Simulation summary

Cs2O12TiW3 (R-3m, rhombohedral) was studied in r²SCAN, where its mean Bader basin volume (Cs) equals 35.6 Å³, its mean Bader basin volume (Ti) equals 6.8 Å³, its mean Bader basin volume (W) equals 8.6 Å³ and its mean Bader basin volume (O) equals 13.9 Å³. KS2Tb (R-3m, rhombohedral) was studied in r2SCAN+rVV10, where its distance to the next valence band equals 0.00 eV. Within rev-vdW-DF2, CMoNbSn (P-3m1, trigonal) is found to have a density of states within about 0.2 eV of the Fermi level of 0.574 states/eV per atom. The (100) surface of La2Ni2Sn (P4/mbm) (11.2 Å film) was studied in r²SCAN, where its computed band gap equals 0.00 eV. Within HSE06, CrSe3Sn (P21/m, monoclinic) is found to have a computed band gap of 0.00 eV. Within r2SCAN+rVV10, C16H11ClN2OS2 (P-1, triclinic) is found to have an electrons per atom (filled shells, N 2p) of 3.3, a band centre from the valence band top (filled shells, N 2p) of -3.89 eV, an electrons per atom (filled shells, S 3p) of 3.8, a band centre from the valence band top (filled shells, S 3p) of -3.26 eV, an electrons per atom (filled shells, Cl 3p) of 5.1 and a band centre from the valence band top (filled shells, Cl 3p) of -2.94 eV. HfO3Sr (Cmcm, orthorhombic) (+1.5% biaxial strain in the (001) plane) was studied in PBEsol (remark: without LO-TO splitting), where its top optical phonon equals 729 cm-1. Within HSE06+D3, a 2D form of CI2Y2 (P-3m1, trigonal) (1 layer) is found to have a cleavage energy of 0.19 J/m2. Within r2SCAN shifted to the HSE06 gap + spin-orbit coupling, CuAsTeSe (R3m) is found to have a computed onset above band gap of 0.28 eV, an onset of direct absorption at 10 per μm of 0.94 eV, a direct absorption at 589 nm of 50 per μm and an efficiency of an ideal solar cell 0.5 μm thick by direct absorption of 11.7 %. CdZn4Se5 (I-4m2) was studied in HSE06+D3, where its computed band gap equals 2.22 eV. In the lab, Cd0.2Zn0.8Se (alloy, zincblende, F-43m) shows a band gap of 2.37 eV (film, 300 K, spectroscopic ellipsometry). Within r²SCAN, B4Yb (P4/mbm, tetragonal) is found to have a computed band gap of 0.00 eV. Within r²SCAN, Sr2IrAl2 (R-3m) is found to have a volume of 30.5 Å³/atom. Within r2SCAN+U, CuNiO12V4 (C2, monoclinic) is found to have a net moment of 0.17 μB/atom. Within r²SCAN, Ba9Ge3N2 (P-3m1, trigonal) is found to have an absorption of a small sphere in water (400 to 700 nm) of 16 μm²/μm³ and an absorption of a small sphere in water (700 to 1350 nm) of 4.7 μm²/μm³. Cu3Mg2Pt4 (C2/m, monoclinic) was studied in r²SCAN, where its interband ε2 (0.5 eV) equals 62, its interband ε2 (0.75 eV) equals 52, its interband ε2 (1 eV) equals 41, its interband ε2 (1.25 eV) equals 31, its interband ε2 (1.5 eV) equals 28 and its interband ε2 (2 eV) equals 21. PdSe4V (Cm, monoclinic) was studied in r2SCAN+rVV10, where its elastic constant (C46) equals -5.8 GPa. Br6CaPbTl2 (R3, rhombohedral) was studied in SevenNet-0 (machine-learned potential), where its bulk modulus equals 19 GPa. HfNa2Te3 (C2/c, monoclinic) was studied in r2SCAN+rVV10, where its volume equals 29.2 Å³/atom. Within PBEsol, C5Si2TiW2 (P3m1, trigonal) (remark: without LO-TO splitting) is found to have a top optical phonon of 793 cm-1. Within r2SCAN + spin-orbit coupling, CsO6TlV2 (C2/c, monoclinic) is found to have a valence spin splitting of 0.00 meV, a valence spin splitting coefficient α of 0.00 eV Å, a conduction spin splitting of 0.00 meV and a conduction spin splitting coefficient α of 0.00 eV Å. Cu7Na14O28Sn2Ti5 (C2/m, monoclinic) was studied in r2SCAN+U, where its energy of formation equals -2.03 eV/atom. Within HSE06, F_{O} in amorphous Al42.86O42.86N14.29 (remark: this method missed its lab check in oxides; a learned potential made the glass; only 3 of 6 sites gave a value) is found to have a standard deviation over sites of the vertical level above valence band (charge 0 to +1) of 0.44 eV. I4/m Nb5Se4(110) on Pm-3m Sr3SnO(110) was studied in r2SCAN+rVV10, where its work of separation equals 1.05 J/m², its shortest distance across equals 2.88 Å and its contact potential equals 1.85 eV. AgBr6GeTl (P312, trigonal) was studied in r2SCAN+SOC, where its energy of formation equals -0.68 eV/atom. Within r²SCAN, YCuS2 (P212121) is found to have a thermal pressure at 300 K (a) of 2.6 MPa/K, a thermal pressure at 300 K (b) of 4.0 MPa/K and a thermal pressure at 300 K (c) of 3.8 MPa/K. PtRuSb2Zr2 (I-42d, tetragonal) was studied in r²SCAN (remark: signs depend on the cell's orientation), where its electrons' part of the Pockels coefficient (r63) equals -0.78 pm/V and its electrons' part of the Pockels coefficient (r41) equals -0.78 pm/V. C4Ta7Zr (Pm, monoclinic) was studied in HSEsol, where its computed band gap equals 0.00 eV. C12H20N12Na2NiO18 (P-1, triclinic) was studied in HSE06, where its computed least direct gap equals 4.82 eV and its computed band gap with spin-orbit coupling equals 4.79 eV. Within optPBE-vdW, TaPd2 (Immm) (+3.6% biaxial strain in the (001) plane, other dimensions held) is found to have a computed band gap of 0.00 eV. Within HSE06 + spin-orbit coupling, conduction electrons in claudetite II (As2O3) is found to have a highest power factor over relaxation time (with a coefficient of at least 100 microvolt per K, 300 K) of 10 ×10¹⁰ W/(m K² s). Within linear response in r2SCAN, PaRu2Y2 (Fdd2, orthorhombic) is found to have an electron-phonon coupling λ of 1.06. Ba4AsS3 (Pm-3m) was studied in TASK, where its density of states within about 0.2 eV of the Fermi level equals 0.554 states/eV per atom.